Computed values

At the GFN1-xTB (tight binding) level, orthorhombic Al1 As1 B3 P3 (space group Pmm2) shows a transverse speed of sound in a polycrystal of 4.770 km/s and an elastic Debye temperature of 649.9 K. According to DFT-r2SCAN, triclinic zinc vanadium oxide ZnV₃O₈ (space group P1) has a volume of 11.5 Å³/atom. Experimentally, ZnV3O8 (Iba2) has a volume of 12.44 Å³/atom (diffraction). At the r2SCAN+rVV10 and r2SCAN level, orthorhombic As1 Bi3 S6 (space group Cmc2₁) shows a hole Frohlich coupling of 1.87, a hole polaron binding of 52 meV, a hole polaron mass of 2.2 m_e and a mean longitudinal polar phonon of 27 meV. According to DFT-r2SCAN, orthorhombic potassium gold sulfide KAuS₂ (space group Pmmm) (remark: without LO-TO splitting) has a top optical phonon of 343 cm-1.